Within DFT-r2SCAN, monoclinic Ca2LaFe2GaO8 (Pm) is found to have a V/N of 12.2 Å³/atom.

t-sodium thiophosphate was studied in vdW-DF3-opt2, where its V/N equals 20.9 Å³/atom. Experiment gives Na3PS4 (P-421c) a volume of 21.44 Å³/atom (300 K, diffraction).

Within DFT-r2SCAN, HP-bismuth(III) oxide is found to have a V/N of 16.1 Å³/atom. Experimentally, Bi2O3 (P-421c) has a volume of 16.88 Å³/atom (diffraction).

orthorhombic Ag2Zn5Al (Pbam) ((010) in-plane biaxial strain of +3%) was studied in DFT-r2SCAN, where its V/N equals 15.7 Å³/atom.

Within rVV10, rhombohedral NbSnPtTe6 (R3) ((0001) in-plane biaxial strain of +2%) is found to have a V/N of 31.1 Å³/atom.

tetragonal HfIn2Zn (I-4m2) was studied in PET-OMat-S (machine-learned potential), where its V/N equals 20.8 Å³/atom.

Within r²SCAN+U+rVV10, triclinic BiTiO3 (P-1) is found to have a V/N of 13.7 Å³/atom.

Within PET-MAD-S 1.6 (machine-learned potential), Ruddlesden–Popper K2SrTa2O7 is found to have a V/N of 14.4 Å³/atom. Measurements on it find a volume of 14.42 Å³/atom (diffraction).

Within r²SCAN+rVV10, tetragonal Ba3Y2O6 (I4/mmm) is found to have a V/N of 18.4 Å³/atom.

monoclinic Cs2KAcBr6 (P21/c) was studied in r²SCAN+rVV10, where its V/N equals 42.0 Å³/atom.

Fe2AlB2 MAB phase was studied in SevenNet-l3i5 (machine-learned potential), where its V/N equals 9.2 Å³/atom. When it is measured, the volume is 9.28 Å³/atom (diffraction).

Within HISS+SOC, ScCu5 (P6/mmm) is found to have a V/N of 14.2 Å³/atom.

trigonal ordered Cs1.5Rb1.5Bi (P3m1) ((0001) in-plane biaxial strain of -1.6%) was studied in DFT-r2SCAN, where its V/N equals 53.8 Å³/atom.

NdNi2SbO6 (Pnma) was studied in r²SCAN+U+rVV10, where its V/N equals 11.5 Å³/atom.

tetragonal Fe3Ir4 (I4/mmm) was studied in DFT-r2SCAN, where its V/N equals 13.4 Å³/atom.

triclinic InBr2Cl (P1) was studied in DFT (LDA), where its V/N equals 28.0 Å³/atom.

orthorhombic ordered Si1.5Ge0.5C (Cmc21) (ε_[100] = +0.5%, uniaxial) was studied in DFT-HSE06, where its V/N equals 13.1 Å³/atom.

Within DFT-PBEsol, rhombohedral BaSrIrMg (R3m) ((0001) in-plane biaxial strain of +2.4%) is found to have a V/N of 36.4 Å³/atom.

tetragonal Ga2TeSe2 (I41md) was studied in DFT-r2SCAN, where its V/N equals 29.2 Å³/atom. In the lab, Ga2TeSe2 (I41md) shows a volume of 28.26 Å³/atom (diffraction).

Within rSCAN, cubic LaZrMn4 (F-43m) (m/n superlattice, m = 1, n = 1) (remark: doubtful) is found to have a V/N of 19.6 Å³/atom.

Within WC, Cs2CaO2 (P-3m1) is found to have a V/N of 23.0 Å³/atom.

tetragonal Ni2ZnAl (P4/mmm) was studied in DFT-r2SCAN, where its V/N equals 11.7 Å³/atom.

orthorhombic ScNiRhCu (Pmmm) was studied in DFT-r2SCAN, where its V/N equals 13.6 Å³/atom.

trigonal Ca2YTe3 (P-3m1) was studied in DFT-PBEsol, where its V/N equals 29.8 Å³/atom.